Calculated properties

RPA@r²SCAN predicts that TiMoCN (space group R3m) has a ΔHf of -0.8 eV per atom.

r2SCAN meta-GGA gives YPd₄Sn (space group Pbam) a ΔHf of -0.7 eV per atom.

r2SCAN meta-GGA predicts that Sr₃InGaSn₂ (space group Imm2) has a plasma energy ħω_p of 2.42 eV, a Fermi velocity vF (rms) of 5.17 ×10⁵ m/s, a resistivity–mean free path product (ρλ) of 45.1 ×10⁻¹⁶ Ω m², a min. plasma freq. of 1.15 eV, a maximum plasma frequency of 2.97 eV and a product of resistivity and electron mean free path along the most favourable axis of 27.8 ×10⁻¹⁶ Ω m².

HSE06 hybrid DFT predicts that a (100)-oriented surface of beta-NiB₄O₇ (O termination above B, from the bulk band edges) has a VBM depth below vacuum of 10.7 eV.

r2SCAN meta-GGA gives YPaS₃ (space group Pnma) a plasma energy ħω_p of 0.73 eV, a Fermi velocity vF (rms) of 1.12 ×10⁵ m/s, a resistivity–mean free path product (ρλ) of 123 ×10⁻¹⁶ Ω m², a min. plasma freq. of 0.58 eV, a maximum plasma frequency of 0.80 eV and a product of resistivity and electron mean free path along the most favourable axis of 100 ×10⁻¹⁶ Ω m².

r2SCAN meta-GGA gives Al6MoWCo4 (space group I4/mmm) a lowest zone-center optical phonon frequency (negative if imaginary) of 115.2 cm⁻¹.

r2SCAN meta-GGA gives AgPa₂NbO₈ (space group I-4) an energy above hull (E_hull) of 37 meV per atom, an E_coh of 6.81 eV per atom, a volumetric mass density of 8.32 g/cc and a formation energy per atom including spin-orbit coupling of -3.095 eV per atom.

HSE06 hybrid DFT gives MgZnO₂ (space group P-6m2) (+3% (10-10) biaxial strain, out-of-plane dimension fixed) a calculated direct band gap of 3.343 eV. As measured, MgZnO2 (alloy, P63mc) has a band gap of 4.5 eV (film).